Crystal; Space group; System; measured; Functional; Remark; Result
tetragonal NiKPS₄; P4₂/mnm; -; -; r2SCAN+rVV10; without LO-TO splitting; ω_max(Γ) 619 cm-1
AgMnTe2; Ibam; -; -; r2SCAN+rVV10; -; calculated bandgap 0.00 eV
tetragonal AlIr₃Y₂Si₄; P-4m2; -; -; DFT-r2SCAN; -; resistivity × MFP, worst axis 36.7 ×10⁻¹⁶ Ω m²
MnMoSe4; P-6m2; -; -; DFT-r2SCAN; -; avg. spin mag. moment per Mn (own + induced) 2.63 μ_B
zircon-type lutetium(III) phosphate; -; at a pressure of 8 GPa; LuPO4 (I41/amd) at ambient pressure: highest zone-centre phonon = 1069 cm⁻¹ (single crystal, polarized micro-Raman at room temperature); DFT-PBEsol; without LO-TO splitting; ω_max(Γ) 1091 cm-1
ScKTe2; R3m; -; -; SevenNet-0 (machine-learned potential); -; lowest zone-center optical phonon frequency (negative if imaginary) 51.77 cm-1
Sc2Pt3In; P-3m1; -; -; DFT-r2SCAN; -; "L* 76; a* value 10; b* (CIELAB color) 26; CIELAB chroma C* 28"
rhombohedral ordered GeS₀.₂Te₀.₈; R-3m; -; -; MACE-MPA-0 (machine-learned potential); -; "G_H 31.40 GPa; E_Hill 78.31 GPa; elastic tensor component C11 91.50 GPa; elastic tensor component C12 26.52 GPa; elastic tensor component C13 39.13 GPa; elastic tensor component C33 72.09 GPa"
tetragonal Zr₅Se₄; I4/m; -; -; DFT-PBEsol; -; average volume per atom 21.5 A^3/atom
orthorhombic C₂H₂Cl₂Cu₂N₃; Pnna; -; -; r2SCAN+rVV10; -; calculated bandgap 0.36 eV
trigonal AlHg₂KTe₄; P3₁21; -; -; DFT-r2SCAN; -; average volume per atom 36.3 A^3/atom
tetragonal AlZn₂SrSi; I4mm; -; -; PET-OMat-S (machine-learned potential); -; lowest zone-center optical phonon frequency (negative if imaginary) 80.36 cm-1
Ba3NF3; P21/m; -; -; DFT-r2SCAN; -; "RMS atomic displacement (F, a axis, 298 K) 0.140 Å; b-axis RMS displacement of F at 298 K 0.124 Å; u_rms,∥c(F, 298 K) 0.130 Å"
trigonal Ta₄CN; P-3m1; -; -; DFT-r2SCAN; -; bulk modulus 281 GPa
tetragonal RuMg₂La₂; I4/mmm; -; -; DFT-r2SCAN; -; "⟨V_Bader⟩(La) 25.5 Å³; ⟨V_Bader⟩(Mg) 27.1 Å³; ⟨V_Bader⟩(Ru) 26.7 Å³"
orthorhombic Mg₃SeS₂; Immm; Cl_S center; -; DFT-HSE06; further charges may be stable; "(+1/0) charge transition level above the VBM 3.20 eV; (+1/0) charge transition level below the CBM 0.02 eV"